{"compound": "tetragonal TaWGe₄", "space_group": "P4/mmm, no. 123", "method": "PET-MAD-S 1.6 (machine-learned potential)", "G_H [GPa]": 134.5, "E_Hill [GPa]": 312.7, "C11 [GPa]": 267.7, "C12 [GPa]": 97.57, "C13 [GPa]": 73.73, "C33 [GPa]": 372.6}
{"compound": "Ba2B7O8N3", "space_group": "C2", "method": "r2SCAN", "density ρ [g/cm3]": 3.41, "formation energy ΔE_cp relative to the most competing phases [meV per atom]": 21, "atomisation energy per atom [eV atom⁻¹]": 6.64}
{"compound": "orthorhombic Ca₂RuCu", "space_group": "Amm2, no. 38", "method": "r2SCAN", "density ρ [g/cm3]": 4.40, "formation energy ΔE_cp relative to the most competing phases [meV per atom]": 185, "atomisation energy per atom [eV atom⁻¹]": 3.47, "N(E_F) [per eV per atom]": 0.45}
{"compound": "orthorhombic MoAs₂", "space_group": "Cmc2₁, no. 36", "method": "r2SCAN", "density ρ [g/cm3]": 7.96, "formation energy ΔE_cp relative to the most competing phases [meV per atom]": 30, "atomisation energy per atom [eV atom⁻¹]": 4.03, "N(E_F) [per eV per atom]": 0.17}
{"compound": "tetragonal LaScSb", "space_group": "I4/mmm, no. 139", "method": "r2SCAN", "formation energy [eV atom⁻¹]": -1.04}
{"compound": "galena (PbS)", "space_group": "Fm3̄m, no. 225", "system": "started as Pmmn", "method": "PET-OMAD-S (machine-learned potential)", "bulk modulus B [GPa]": 53, "measured": "bulk modulus = 52.88 GPa (galena, 298 K)"}
{"compound": "tetragonal LuNi₂Si₂", "space_group": "I4/mmm, no. 139", "method": "r2SCAN", "density ρ [g/cm3]": 8.12, "formation energy ΔE_cp relative to the most competing phases [meV per atom]": -68, "atomisation energy per atom [eV atom⁻¹]": 5.44, "N(E_F) [per eV per atom]": 0.59}
{"compound": "AlB2-type YB2", "space_group": "P6/mmm", "system": "at 3 GPa", "method": "LDA", "average DOS within approximately ±0.2 eV of the Fermi level [states/eV per atom]": 0.333, "mean Fermi speed [10⁵ m/s]": 5.914}
{"compound": "tetragonal ordered MgS₀.₅Te₀.₅", "space_group": "P4̄m2, no. 115", "method": "PBEsol", "minimum optical phonon frequency ω_min at the Γ point (imaginary modes negative) [cm^-1]": 84.10, "directionally averaged lattice thermal conductivity κ_L at room temperature [W/m·K]": 9.699, "lattice thermal conductivity κ_⊥ (normal to c) at room temperature [W/m·K]": 11.00, "lattice thermal conductivity in the c direction at room temperature [W/m·K]": 7.092, "average κ_L at room temperature (isotopically pure) [W/m·K]": 10.18}
{"compound": "B1 ScSe", "system": "-0.75% uniaxial strain along [110]", "method": "SevenNet-l3i5 (machine-learned potential)", "E_strained − E_unstrained [meV per atom]": 0.197, "tension-positive uniaxial stress [GPa]": -0.411}
{"compound": "hexagonal TbAuGa", "space_group": "P6₃/mmc, no. 194", "method": "a learned potential, on a structure that the potential relaxed and DFT didn't", "volume after relaxation with a machine-learning interatomic potential instead of DFT [Å^3/atom]": 20.43, "E_f (MLIP energy and geometry, not DFT-relaxed) [eV atom⁻¹]": -0.831, "MLIP energy above competing phases (MLIP-relaxed structure, no DFT relaxation) [meV per atom]": 35}
{"compound": "ScInSi2Te6", "space_group": "R3", "method": "r2SCAN", "density ρ [g/cm3]": 4.99, "atomisation energy per atom [eV atom⁻¹]": 3.49}
{"compound": "trigonal Na₂SrHgSb₂", "space_group": "P3m1, no. 156", "method": "r2SCAN+rVV10", "volume [Å^3/atom]": 29.0}
{"compound": "strontiohurlbutite (SrBe₂(PO₄)₂)", "method": "G0W0 with the Bethe-Salpeter equation (from r2SCAN)", "calculated E_g^opt (G0W0+BSE) [eV]": 8.44, "lowest zero-momentum exciton energy E_X (G0W0/BSE) [eV]": 8.44, "calculated exciton binding energy E_b accounted for in the optical band gap [eV]": 0.91}
{"compound": "monoclinic MnCl₃", "space_group": "Cc, no. 9", "method": "r2SCAN+U", "density ρ [g/cm3]": 2.78, "formation energy ΔE_cp relative to the most competing phases [meV per atom]": 41}
{"compound": "tetragonal Rb₇Fe₂F₁₁", "space_group": "I4/mmm, no. 139", "method": "r2SCAN+U", "density ρ [g/cm3]": 4.00, "formation energy ΔE_cp relative to the most competing phases [meV per atom]": 17}
{"compound": "tetragonal ThSiSe", "space_group": "I4/mmm, no. 139", "method": "r2SCAN+rVV10", "density ρ [g/cm3]": 8.01, "atomisation energy per atom [eV atom⁻¹]": 6.02, "N(E_F) [per eV per atom]": 0.14, "measured": "ThSiSe (tetragonal, P4/nmm): density = 7.96 g/cm³ (directly measured density)"}
{"compound": "trigonal LiCrTe₂", "space_group": "P3̄m1, no. 164", "method": "r2SCAN+rVV10", "calculated minimum direct energy gap [eV]": 0.89}
{"compound": "tetragonal ordered Hf₀.₅Ti₀.₅Pt₃", "space_group": "P4/mmm, no. 123", "method": "r2SCAN", "volume [Å^3/atom]": 15.6}
{"compound": "monoclinic Fe₂OF₄", "space_group": "P2/m, no. 10", "system": "transition: Néel", "method": "PBE+U fit to orders, Monte Carlo", "T_N from exchange constants fitted to spin-configuration energies [K]": 506}
{"compound": "hcp Ag", "space_group": "P6₃/mmc, no. 194", "system": "+2% uniaxial strain along [1-100]", "method": "EAM (force field)", "remark": "without LO-TO splitting", "highest-frequency Γ mode without LO–TO splitting [cm^-1]": 172}
{"compound": "tetragonal BeZnS₂", "space_group": "P4̄m2, no. 115", "method": "PBEsol", "bulk modulus B [GPa]": 88}
{"compound": "fcc Ca", "space_group": "Fm-3m", "system": "at 2 GPa", "method": "MEAM (force field)", "volume [Å^3/atom]": 39.8, "measured": "Ca (Fm-3m) at ambient pressure: volume = 43.34 Å³/atom (diffraction)"}
{"compound": "AlInN2", "space_group": "P-4m2", "method": "HSE06+D3(BJ)", "calculated band gap [eV]": 2.29, "measured": "Al0.5In0.5N (alloy, wurtzite, P63mc): optical gap = 2.56 eV (film, sputtered on sapphire, degenerate n-type 10^20-10^21 cm-3, Burstein-Moss shifted)"}